Crystal, Symmetry, System, Theory, Sommerfeld coefficient γ [mJ/(mol K²)], expt.
vanadium digermanide (VGe₂), I4/mmm, -, PBEsol+DMFT, 3.660, -
RuTi₂ (010) surface, Cmcm, slab thickness = 6.6 Å, PBEsol+DMFT, 12.543, -
Co2AgGa2, P-3m1, -, PBEsol+DMFT, 18.730, -
B20 manganese monogermanide (MnGe), -, "+2% biaxial strain parallel to (111), zero out-of-plane strain", PBEsol+DMFT, 26.08, unstrained MnGe (P213): Sommerfeld coefficient = 16 mJ/(mol K²)